With PBEsol+DMFT, we obtain for PdPtSr2 (R3m, #160) an electronic specific-heat coefficient γ of 5.380 mJ/(mol K²). With r2SCAN meta-GGA, we obtain for Cu3Sn (P63/mmc) a CV at 50 K of 37.6 J/(mol K), a CV at 100 K of 73.6 J/(mol K), a CV at 200 K of 92.0 J/(mol K), a CV at 298 K of 96.0 J/(mol K), a CV at 600 K of 98.8 J/(mol K) and a CV at 1000 K of 99.6 J/(mol K). Measurements on Cu3Sn (Cmcm) find a heat capacity of 100.8 J/(mol K) (polycrystal, 295 K, differential scanning calorimetry). With r2SCAN meta-GGA, we obtain for CaPt4Sn3Sr2 (P-4m2, #115) an energy above the convex hull of 57 meV per atom, an E_coh per atom of 4.70 eV per atom, a Fermi-level density of states of 0.51 per eV per atom, a bare electronic specific heat coefficient γ of 12.0 mJ/(mol K²), a crystal density of 9.39 g/cm^3 and a formation energy per atom including spin-orbit coupling of -0.847 eV per atom. With r2SCAN meta-GGA, we obtain for LaRhPdSn2 (P21/m) an energy above the convex hull of 0.0 meV per atom, an E_coh per atom of 4.84 eV per atom, a Fermi-level density of states of 0.56 per eV per atom, a bare electronic specific heat coefficient γ of 6.65 mJ/(mol K²), a crystal density of 8.70 g/cm^3 and a formation energy per atom including spin-orbit coupling of -0.844 eV per atom. With r2SCAN meta-GGA, we obtain for calcium-intercalated graphite (C6Ca) a lattice vibrational entropy at 50 K of 4.9 J/(mol K), a lattice vibrational entropy at 100 K of 16.8 J/(mol K), a lattice vibrational entropy at 200 K of 45.5 J/(mol K), a lattice vibrational entropy at 298 K of 73.5 J/(mol K), a lattice vibrational entropy at 600 K of 147.7 J/(mol K) and a lattice vibrational entropy at 1000 K of 220.5 J/(mol K). With r2SCAN meta-GGA, we obtain for Ni2Ti5Zn4 (Pbam, #55) an energy above the convex hull of 0.0 meV per atom, an E_coh per atom of 3.84 eV per atom, a Fermi-level density of states of 0.65 per eV per atom, a bare electronic specific heat coefficient γ of 16.8 mJ/(mol K²) and a crystal density of 6.43 g/cm^3. With r2SCAN meta-GGA, we obtain for AlH3 (R-3c) a lattice vibrational entropy at 50 K of 0.8 J/(mol K), a lattice vibrational entropy at 100 K of 4.4 J/(mol K), a lattice vibrational entropy at 200 K of 16.0 J/(mol K), a lattice vibrational entropy at 298 K of 28.4 J/(mol K), a lattice vibrational entropy at 600 K of 64.8 J/(mol K) and a lattice vibrational entropy at 1000 K of 103.6 J/(mol K). Measurements on AlH3 (R-3c) find a standard entropy of 30 J/(mol K) (298.15 K, evaluated compilation). Calculations on CaFeGe2 (Cmcm, #63) with PBEsol+DMFT yield an electronic specific-heat coefficient γ of 23.616 mJ/(mol K²). Calculations on La6Ni4N6SbP3 (Amm2) with PBEsol+DMFT yield an electronic specific-heat coefficient γ of 11.72 mJ/(mol K²). With r2SCAN, harmonic, we obtain for gamma-CMo (P-6m2, #187) an edge wavenumber ratio ν_high/ν_low for the first gap in the r2SCAN lattice vibration spectrum (1 in the absence of a gap) of 1.31, an E_ZPE (r2SCAN) of 81.2 meV per atom and a r²SCAN-calculated S_vib at 298 K of 26.6 J/(mol K). As measured, CMo (phase not stated) has a standard entropy of 36.7 J/(mol K) (298.15 K). Calculations on HfMn4W (F-43m, #216) with PBEsol+DMFT yield an electronic specific-heat coefficient γ of 35.088 mJ/(mol K²). With r2SCAN meta-GGA, we obtain for Fe5Si3 (Im-3m, #229) an energy above the convex hull of 44 meV per atom, an E_coh per atom of 4.87 eV per atom, a Fermi-level density of states of 0.44 per eV per atom, a bare electronic specific heat coefficient γ of 8.32 mJ/(mol K²) and a crystal density of 7.28 g/cm^3. Measurements on Fe5Si3 (hexagonal, P63/mcm) find a density of 6.55 g/cm³.